Calculated properties

crystal & space group & case & experiment & functional & remark & result \\
\hline
Mg$_2$Cd$_5$STe$_6$ & R3m, rhombohedral & +1.2% (0001) biaxial strain & - & DFT (PBEsol) & without LO-TO splitting & top optical phonon 353 cm⁻¹ \\
veszelyite (Cu$_2$Zn(PO$_4$)(OH)$_3$·2H$_2$O) & - & - & - & r2SCAN+U & - & electrons per atom (filled shells, Cu 3d) 9.2; band centre from the valence band top (filled shells, Cu 3d) -3.00 eV; electrons per atom (filled shells, Zn 3d) 9.9; band centre from the valence band top (filled shells, Zn 3d) -4.23 eV; electrons per atom (filled shells, H 1s) 0.3; band centre from the valence band top (filled shells, H 1s) -6.69 eV \\
In$_2$Se$_2$BrI & Cm, monoclinic & - & - & rVV10 & doubtful: it relaxed to a cell whose proportions differ from the given one's by over 8% & mean electron mass 0.14 electron masses \\
Y$_2$PdAs$_2$ & P6$_3$mc, hexagonal & - & - & DFT (r2SCAN) & - & reflectance (450 nm) 40 %; reflectance (550 nm) 41 %; reflectance (633 nm) 49 %; reflectance (650 nm) 50 % \\
SrMnF$_5$ & C2/c, monoclinic & - & - & r2SCAN+U shifted to the HSE06 gap & - & refractive index at 589 nm (at 9° from c) 1.48; refractive index at 589 nm (along b) 1.54; refractive index at 589 nm (nearly perpendicular to the bc plane) 1.54 \\
C$_{15}$H$_{10}$BrClO$_3$ & P$\bar{1}$, triclinic & - & - & hybrid DFT (HSE06) & - & calculated least direct gap 4.17 eV; calculated band gap with spin-orbit coupling 4.13 eV \\
defect chalcopyrite HgAl$_2$Se$_4$ & - & Li incorporated on the Hg sublattice & - & r2SCAN with HSE06 band edges & further charges may be stable & emission width at 300 K (electron capture at charge 0) 0.43 eV \\
Al$_2$TiO$_5$ & Cmc2$_1$, orthorhombic & - & - & DFT (r2SCAN) & - & mean phonon frequency (Al) 406 cm-1; mean phonon frequency (Ti) 351 cm-1; mean phonon frequency (O) 491 cm-1 \\
Sc$_{11}$Ir$_4$Al$_9$ & Cmmm, orthorhombic & - & - & DFT (r2SCAN) & - & states at the Fermi level per eV per atom of its element (Sc 3d) 0.55; states at the Fermi level per eV per atom of its element (Ir 5d) 0.24; states at the Fermi level per eV per atom of its element (Al 3p) 0.29 \\
Zn$_2$SnO$_4$ & Cmmm, orthorhombic & O-site vacancy, 4j position, fractional coordinates 0, 0.28, 0.5, at the defect's most favourable allowed chemical potentials & - & r2SCAN with HSE06 band edges & further charges may be stable & formation energy with Fermi level in mid gap -0.23 eV \\
Eu$_4$OCl$_6$ & P6$_3$mc, hexagonal & for T = 300 K & - & r2SCAN+rVV10 & - & lattice thermal conductivity (a) 0.89 W/(m K); lattice thermal conductivity (b) 0.89 W/(m K); lattice thermal conductivity (c) 0.91 W/(m K) \\
aluminum phosphide (110)–Pd$_3$Sn interface & - & - & - & DFT (r2SCAN) & - & interface energy 0.51 J/m² \\
LaNiO$_2$(O$_2$) & P$\bar{1}$, triclinic & - & - & r2SCAN+U & - & mean spins with what they induce (Ni) 1 μB \\
SrPtSb & P63/mmc & - & - & hybrid DFT (HSE06) & - & density of states within about 0.2 eV of the Fermi level 0.595 states/eV per atom \\
Ba$_2$OTe (001) [P4/nmm] on Sr$_4$As$_2$O (001) [I4/mmm] & - & - & - & r2SCAN+rVV10 with HSE06 band edges & - & valence offset (film less substrate) -0.526 eV; conduction offset (film less substrate) 0.142 eV \\
Y$_{12}$Co$_6$Ni & Im$\bar{3}$, cubic & - & - & DFT (r2SCAN) & - & shear modulus 22.0 GPa; Young's modulus 57.6 GPa; Poisson ratio 0.31; density 5.50 g/cm³; hydrostatic bulk modulus 51.1 GPa; universal anisotropy index 0.14 \\
Hf$_2$BeB & Amm2, orthorhombic & - & - & DFT (r2SCAN) & - & calculated band gap 0.00 eV \\
ScRh$_2$Ge & P4/mmm, tetragonal & - & - & DFT (r2SCAN) & - & unscreened plasma energy of free electrons 4.53 eV; least unscreened plasma energy over polarisations 3.10 eV; lowest plasmon 15.63 eV; sunlight absorbed by an opaque piece 46 %; daylight through a 10 nm film 22 %; width of hyperbolic range 0.00 eV \\
Mg$_7$Ga$_2$Al$_2$ & C2/m, monoclinic & - & - & DFT (r2SCAN) & - & mean Bader charge (Mg) 1.25 e; mean Bader charge (Ga) -2.96 e; mean Bader charge (Al) -1.42 e \\
TiNi$_2$Pt$_2$ & P2/c, monoclinic & m/n superlattice, m = 2, n = 2 & - & r2SCAN+rVV10 & - & density of states within about 0.4 eV of the Fermi level 0.984 states/eV per atom; spin polarisation near the Fermi level -32.95 %; largest spin moment on one atom 0.952 μB \\
EuFeO$_3$ & Pnma, orthorhombic & - & a = 5.606, b = 7.685, c = 5.372 Å (diffraction, on the paper's own axes), density 7.34 g/cm³ (orthorhombic) & DFT (PBEsol) & not the ground state & lattice constant a 5.328 Å; lattice constant b 7.548 Å; lattice constant c 5.335 Å; density 7.918 g/cm³; mean distance to the nearest neighbour 2.008 Å; shortest distance between two atoms 1.911 Å \\
HfTi$_3$ & Cmcm, orthorhombic & - & - & DFT (r2SCAN) & - & bulk modulus 114 GPa \\
Sr$_2$Cu$_2$O$_5$ & Pbam, orthorhombic & (0 1 0) face, top layer O, then Sr & - & DFT (r2SCAN) & - & outer atoms move out from slab middle (O) -0.35 Å \\
InGaZnO$_4$ & P2/m, monoclinic & Al incorporated on the Zn sublattice paired with Al incorporated on the Ga sublattice, long-range-ordered alloy & - & hybrid DFT (HSE06) & - & binding energy (positive if they attract) (Fermi level at the valence band's top) 0.00 eV; binding energy (positive if they attract) (Fermi level at mid-gap) 0.00 eV; binding energy (positive if they attract) (Fermi level at the conduction band's bottom) 0.00 eV; binding energy (positive if they attract) (between neutral defects) 0.00 eV \\
NbIBrCl2 & Immm & - & - & r2SCAN+rVV10 & - & mean Bader basin volume (Nb) 13.2 Å³; mean Bader basin volume (I) 38.6 Å³; mean Bader basin volume (Br) 32.9 Å³; mean Bader basin volume (Cl) 29.4 Å³ \\
LiBa$_2$ReN$_4$ & P2$_1$/m, monoclinic & hole carriers & - & HSE06 + SOC & - & Seebeck coefficient at 900 K (doping 1e+18 per cm³) 802 μV/K; Seebeck coefficient at 900 K (doping 1e+19 per cm³) 603 μV/K; Seebeck coefficient at 900 K (doping 1e+20 per cm³) 405 μV/K; Seebeck coefficient at 900 K (doping 1e+21 per cm³) 206 μV/K \\
LaFeMnSi$_2$ & I$\bar{4}$m2, tetragonal & - & - & DFT (r2SCAN) & doubtful & lowest optical phonon at the zone centre (negative if imaginary) 143.7 cm⁻¹ \\
UIBr$_6$ & C2/m, monoclinic & - & - & r2SCAN+rVV10 & - & sizes of spin moments (with spin-orbit coupling, U) 1.09 μB; net spin moment (with spin-orbit coupling) 0.94 μB per formula unit \\
zirconium silicon selenide/ML zirconium triselenide junction & - & - & - & r2SCAN+rVV10 & - & unrelaxed work of separation 0.341 J/m²; spacing 3.15 Å; work function of the contact 4.95 eV; change of vacuum level on adding the sheet -0.00847 eV \\
C$_{10}$H$_7$N$_3$S$_2$ & P2$_1$/m, monoclinic & - & - & r2SCAN+rVV10 & - & electron mass (along a) 1.4 m_e; electron mass (along b) 6.7 m_e; electron mass (normal to the ab plane) 15 m_e \\
Al$_4$CO$_4$ & Cmc2$_1$, orthorhombic & vanadium incorporated on the Al sublattice, Wyckoff site 4a, x = 0, y = 0.4, z = 0.08 & - & r2SCAN with HSE06 band edges & - & transition level above valence band (+2/+1) 0.94 eV; transition level below conduction band (+2/+1) 4.25 eV; transition level above valence band (+1/0) 2.56 eV; transition level below conduction band (+1/0) 2.63 eV; transition level above valence band (0/-1) 5.07 eV \\
In$_{0.4375}$Al$_{0.5}$Ga$_{0.0625}$As/GaAsSb (Sb fraction 0.375) heterostructure on a (110) GaAs substrate & - & - & - & HSE06 + SOC & - & hole barrier from the first layer into the second -0.596 eV; calculated first layer's gap 1.354 eV; calculated second layer's gap 0.846 eV \\